First-principles data

VICl (P213); r²SCAN+U+rVV10; mean atomic volume 24.5 Å^3/atom
matlockite-type strontium fluoroiodide; rev-vdW-DF2; mean atomic volume 26.5 Å^3/atom
B2 TiRu, (001) biaxial strain, ε = +0.5%; PBE+rVV10L; mean atomic volume 14.6 Å^3/atom [expt.: unstrained TiRu (Pm-3m): volume = 14.42 Å³/atom (diffraction)]
GdAlWO₆ (Pna2₁, #33); r²SCAN+U; mean atomic volume 11.2 Å^3/atom